A random alloy of Ca0.754Mg0.246O (Fm-3m) was studied in HSE06, where its calculated E$_{gap}$ with SO coupling equals 5.67 eV, its calculated minimum direct band gap equals 5.86 eV and its calculated band gap bowing parameter equals 5.39 eV.
cubic SrSe(100) covered by face-centered cubic Au(100), fit 2 was studied in r2SCAN+rVV10 with HSE06 band edges (remark: this method failed a lab check: a barrier's change between two metals on one substrate), where its electron injection barrier equals 1.41 eV and its hole injection barrier equals 1.53 eV.
Nb$_2$Pd$_3$Se$_8$ (Pbam, orthorhombic) was studied in AMSET without the carriers' screening of phonons (r2SCAN's bands fitted to HSE06's, with spin-orbit coupling), where its ratio of POP to total scattering rate for holes in the pristine crystal at T = 300 K equals 81 %, its p-type power factor anisotropy at 300 K (AMSET, best-axis peak over worst-axis value at the same doping) equals 16.2, its (S²σ)_max for hole doping along the highest-PF axis (AMSET, T = 300 K) equals 32.7 μW/(cm K²), its p-type conductivity at p = 10¹⁹ cm⁻³ and 300 K (AMSET) equals 34 S/cm and its AMSET-calculated mobility at 300 K for a hole concentration of 10¹⁹ cm⁻³ equals 21 cm2/V·s.
Within r2SCAN, La$_4$RhAu (P4/mcc, tetragonal) is found to have a NN La–Rh separation of 3.07 Å and a NN La–Au separation of 3.23 Å.
BaSrTiO$_4$ (P4/nmm, tetragonal) was studied in HSE06, where its magnetization M equals 0.00 Bohr magnetons per atom.
Within r2SCAN, InTa2N2 (I4/mmm) is found to have a magnetization M of 0.00 Bohr magnetons per atom.
TiW2CrCo8 (P3m1) was studied in MACE-MPA-0 (machine-learned potential), where its formation enthalpy equals -0.04 eV atom⁻¹.
Within r2SCAN, Ni$_4$PtCu$_4$ (I4/mmm, tetragonal) is found to have a max. atomic-sphere spin moment m$_s$ of 0.53 μB.
Within r2SCAN, AuLi (Pmma, orthorhombic) is found to have a formation enthalpy of -0.54 eV atom⁻¹.
Within r2SCAN with HSE06 band edges, interstitial cobalt (Co$_{\mathrm{i}}$) in diamond cubic elemental silicon (in the growth that favours it most) is found to have a formation energy with the Fermi level at midgap of 2.48 eV.
Within r2SCAN+rVV10, Cs$_2$MgCd$_2$Te$_4$ (C2/m, monoclinic) is found to have a ΔE(VB1–VB2) of 0.00 eV.
Ga2Se5 (C2) (temperature: 900, bands: hse06, carriers: holes, doping: 19) was studied in AMSET without the carriers' screening of phonons (r2SCAN's bands fitted to HSE06's, with spin-orbit coupling), where its Seebeck coefficient calculated with AMSET at 900 K and a hole concentration of 10¹⁹ cm⁻³ equals 478 uV/K, its p-type PF_max (AMSET, 900 K) equals 3.6 μW/(cm K²), its (S²σ)_max for hole doping along the highest-PF axis (AMSET, T = 900 K) equals 9.3 μW/(cm K²), its p-type power factor anisotropy at 900 K (AMSET, best-axis peak over worst-axis value at the same doping) equals 13.7 and its ZT_max (p-type, T = 900 K, κ$_{ph}$ assumed) equals 0.28.
Y$_8$GaAs$_3$Se$_4$ (R-3m, rhombohedral) was studied in r2SCAN, where its Y 4d contribution to N(E$_F$) in states per eV per Y atom equals 0.39, its Ga 4s contribution to N(E$_F$) in states per eV per Ga atom equals 0.002, its Ga 4p contribution to N(E$_F$) in states per eV per Ga atom equals 0.27, its As 4s contribution to N(E$_F$) in states per eV per As atom equals 0.002, its As 4p contribution to N(E$_F$) in states per eV per As atom equals 0.060 and its Se 4p contribution to N(E$_F$) in states per eV per Se atom equals 0.058.
Within r2SCAN shifted to the HSE06 gap, Pb2SmAl3O8 (Pn-3m) (remark: 4f levels left out) is found to have a long-wavelength limit of the optical refractive index n$_∞$ of 1.90, an optical dielectric constant of 3.60, a refractive index at a wavelength of 589 nm of 1.94, a constringence of 28, a threshold energy for direct absorption of 1 per micrometer of 4.45 eV and a calculated excess of the optical onset over the energy gap of 0.38 eV.
FeReF$_7$ (C2/c, monoclinic) was studied in HSE06+D3, where its formation enthalpy equals -2.29 eV atom⁻¹.
Within r2SCAN, Al$_5$O$_3$N$_3$ (Pmm2, orthorhombic) (at 600 K) is found to have an ω at 50% κ$_{ph}$ accumulation (100 nm grains) of 201 cm-1 and an ω at 90% κ$_{ph}$ accumulation (100 nm grains) of 444 cm-1.
Within HSE06, neutral gallium on the aluminum site (GaAl) in Ga$_2$AlAs$_3$ (P2$_1$, monoclinic) (72-atom cell, from the pure elements) (remark: doubtful: it includes the strain energy of another functional's geometry) is found to have an E$_f$ of 0.32 eV.
Within r2SCAN+rVV10, Cd(OH)2 (P-3m1) is found to have a highest phonon frequency ω$_{max}$ of 3777 cm-1, a highest long-wavelength LO phonon frequency ω$_{LO}$ of 3777 cm-1, a mean vibrational frequency of 815 cm-1, a Debye temperature from the mean phonon frequency of 1563 K, a maximum phonon gap width Δω$_{max}$ of 2808 cm-1 and a phonon zero-point energy E$_{ZP}$ of 151.5 meV per atom.
A defect pair of interstitial potassium and aluminum at the silicon position (K$_{\mathrm{i}}$–Al$_{\mathrm{Si}}$) in alpha-quartz silicon(IV) oxide (P3$_2$21, trigonal) was studied in r2SCAN, where its binding energy (positive = bound) for (Al$_{\mathrm{Si}}$–K$_{\mathrm{i}}$)$^{•}$ formed from Al$_{\mathrm{Si}}^{×}$ + K$_{\mathrm{i}}^{•}$ equals 0.42 eV and its binding energy (positive = bound) for (Al$_{\mathrm{Si}}$–K$_{\mathrm{i}}$)$^{×}$ formed from Al$_{\mathrm{Si}}$′ + K$_{\mathrm{i}}^{•}$ equals 1.25 eV.
LiFe$_6$Ge$_4$(01-12) surface (R-3m, rhombohedral) (Fe termination above Ge) was studied in r2SCAN, where its work function Φ equals 4.58 eV.
Ag$_2$AlInSeS$_3$ (P1, triclinic) was studied in HSE06, where its atomic volume equals 23.9 Å3/atom.
Within PBEsol, VRh (Cmmm, orthorhombic) (+0.8% uniaxial strain along [001]) is found to have an atomic volume of 13.2 Å3/atom. As measured, unstrained VRh (P4/mmm) has a volume of 13.58 Å³/atom (diffraction).
Electrons in B4 magnesium selenide was studied in HSE06 + spin-orbit coupling, where its peak thermoelectric power factor per relaxation time at 300 K equals 1.9 ×10¹⁰ W/(m K² s), its peak thermoelectric power factor per relaxation time at 600 K equals 5.2 ×10¹⁰ W/(m K² s) and its peak thermoelectric power factor per relaxation time at 900 K equals 9.2 ×10¹⁰ W/(m K² s).
Within r2SCAN, TaIr$_2$(010) surface (Cmmm, orthorhombic) (6.0 Å film) is found to have an electronic density of states near the Fermi level (within about 0.2 eV) of 0.987 states/eV per atom.